Calculated properties

Q: What does r2SCAN give for Ta₅Ru₆Sn (No. 10)?
A: The density is 14.29 g/cm³, the energy above competing phases is 42 meV/atom, the cohesive energy is 7.07 eV/atom and the states at Fermi level is 0.54 per eV per atom.

Q: What does r2SCAN give for InAlF4 (Imma)?
A: The density is 4.24 g/cm³, the energy above competing phases is 29 meV/atom and the cohesive energy is 4.75 eV/atom.

Task: estimate the r2SCAN result for Ba₃NF₃ (No. 11).
Answer: density 5.02 g/cm³, energy above competing phases 41 meV/atom and cohesive energy 4.81 eV/atom

Task: estimate the r2SCAN result for Mg₄FeS₅ (No. 166).
Answer: density 3.01 g/cm³, energy above competing phases 48 meV/atom and cohesive energy 4.03 eV/atom

Q: What does r2SCAN give for Sr₂TmTaO₆ (No. 14)?
A: The density is 7.47 g/cm³ and the energy above competing phases is -57 meV/atom.

Q: What does r2SCAN give for YScAu₂ (No. 38) (remark: elastically unstable)?
A: The density is 9.99 g/cm³.

Q: What does r2SCAN give for Cu₂Mo₄O₁₃ (No. 2)?
A: The density is 4.51 g/cm³, the energy above competing phases is 21 meV/atom and the cohesive energy is 5.35 eV/atom.

Q: What does r2SCAN give for CoB (Pnma)?
A: The density is 7.666 g/cm³, the mean distance to the nearest neighbour is 1.950 Å, the lattice constant a is 5.114 Å, the lattice constant b is 3.044 Å, the lattice constant c is 3.881 Å and the mean distance from the Co site to its 6 nearest neighbours is 2.089 Å.
Experiment gives it a density of 7.25 g/cm³ (single crystal, 291 K, specific gravity) and a = 5.247, b = 3.045, c = 3.954 Å (Guinier powder XRD, on the paper's own axes).

Task: estimate the r2SCAN result for Li₃SbTe₄ (No. 121).
Answer: density 4.179 g/cm³, mean distance to the nearest neighbour 2.746 Å, lattice constant a 6.514 Å, lattice constant c 12.23 Å and mean distance from the Li site to its 4 nearest neighbours 2.773 Å

Task: estimate the r2SCAN result for SrCdGa (No. 12).
Answer: density 5.71 g/cm³, energy above competing phases 25 meV/atom, cohesive energy 2.37 eV/atom and states at Fermi level 0.44 per eV per atom

Task: estimate the r2SCAN result for PrRe₂Al₂C (No. 123).
Answer: density 9.71 g/cm³, energy above competing phases 72 meV/atom and states at Fermi level 0.52 per eV per atom

Task: estimate the a learned potential result for a-Ge–Si–Te–Se (28 at.% Ge, 15 at.% Si, 22.8 at.% Te and 34.2 at.% Se).
Answer: density 4.338 g/cm³, number density 32.394 atoms/nm³ and mean coordination 2.877

Task: estimate the r2SCAN+rVV10 result for a-GeSiTiTaOx (Ge:Si:Ti:Ta = 32:26:22:20) (remark: a learned potential made the glass).
Answer: density 4.197 g/cm³, Young's modulus 66.548 GPa, mean coordination of the cations 4.489, mean bond length 1.789 Å and formation energy -2.638 eV/atom

Q: What does r2SCAN+rVV10 give for amorphous Hf92Ta8 oxide (remark: a learned potential made the glass)?
A: The density is 9.421 g/cm³, the Young's modulus is 139.157 GPa, the mean coordination of the cations is 6.404, the mean bond length is 2.097 Å and the formation energy is -3.661 eV/atom.

Q: What does r2SCAN give for Cu₂InAlSeS₃ (No. 1)?
A: The density is 4.50 g/cm³, the energy above competing phases is 26 meV/atom and the cohesive energy is 3.90 eV/atom.

Q: What does r2SCAN+rVV10 give for amorphous Al78Ta15La7 oxide (remark: a learned potential made the glass)?
A: The density is 4.572 g/cm³, the Young's modulus is 138.862 GPa, the mean coordination of the cations is 5.018, the mean bond length is 1.920 Å and the formation energy is -3.237 eV/atom.

Task: estimate the r2SCAN result for ZrTiC (No. 74).
Answer: density 5.43 g/cm³, energy above competing phases 35 meV/atom, cohesive energy 6.70 eV/atom and states at Fermi level 0.34 per eV per atom

Task: estimate the r2SCAN result for Fe₂Ir (No. 63).
Answer: density 12.90 g/cm³, energy above competing phases 20 meV/atom, cohesive energy 5.64 eV/atom and states at Fermi level 0.41 per eV per atom

Q: What does r2SCAN give for In₂IrO₅ (No. 15)?
A: The density is 8.75 g/cm³, the energy above competing phases is 118 meV/atom, the cohesive energy is 4.66 eV/atom and the states at Fermi level is 0.16 per eV per atom.

Q: What does HSE06 give for CsKTe (No. 216)?
A: The density is 3.096 g/cm³, the mean distance to the nearest neighbour is 3.737 Å, the lattice constant a is 8.630 Å and the mean distance from the Te site to its 8 nearest neighbours is 3.737 Å.

Task: estimate the r2SCAN+rVV10 result for a-AlLaZrOx (Al:La:Zr = 61:25:14) (remark: a learned potential made the glass).
Answer: density 4.51 g/cm³

Q: What does r2SCAN give for WCo₈ (No. 139)?
A: The density is 10.7 g/cm³.

Task: estimate the r2SCAN result for V₂C (No. 60).
Answer: density 5.84 g/cm³, cohesive energy 6.22 eV/atom and states at Fermi level 0.461 per eV per atom
Experimentally, V2C (hexagonal, P63/mmc) has a density of 5.75 g/cm³ (theoretical (fully dense)).

Task: estimate the r2SCAN result for amorphous Co64P22Nb14 (remark: a learned potential made the glass).
Answer: density 8.101 g/cm³ and formation energy -0.235 eV/atom

Q: What does r2SCAN give for Cr4B (P63mc)?
A: The density is 6.34 g/cm³, the energy above competing phases is 328 meV/atom and the cohesive energy is 3.87 eV/atom.
Experiment gives Cr4B (Fddd) a density of 6.279 g/cm³ (X-ray density).

Q: What does r2SCAN+rVV10 give for a-Si–Te–Se (16 at.% Si, 11 at.% Te and 73 at.% Se) (remark: a learned potential made the glass)?
A: The density is 4.08 g/cm³.

Q: What does r2SCAN+rVV10 give for TiSn₃Sb₅ (No. 83)?
A: The density is 7.01 g/cm³, the energy above competing phases is 72 meV/atom, the cohesive energy is 3.34 eV/atom and the states at Fermi level is 0.51 per eV per atom.

Q: What does r2SCAN give for GdYCo₄B₄ (No. 123)?
A: The density is 7.34 g/cm³, the energy above competing phases is 0 meV/atom, the cohesive energy is 5.69 eV/atom and the states at Fermi level is 0.30 per eV per atom.

Q: What does r2SCAN+U+rVV10 give for layered LiCoO₂?
A: The density is 5.15 g/cm³ and the energy above competing phases is -59 meV/atom.
When LiCoO2 (R-3m) is measured, the density is 5.1 g/cm³.

Task: estimate the r2SCAN result for K₃Sr₅ThF₁₇ (No. 6).
Answer: density 4.50 g/cm³ and cohesive energy 5.21 eV/atom

Task: estimate the r2SCAN+rVV10 result for LuAg₃Br₆ (No. 13) (without spin polarization).
Answer: density 5.89 g/cm³ and cohesive energy 3.38 eV/atom

Task: estimate the r2SCAN result for Sc₂SbS (No. 166).
Answer: density 4.75 g/cm³, energy above competing phases 75 meV/atom, cohesive energy 4.94 eV/atom and states at Fermi level 0.47 per eV per atom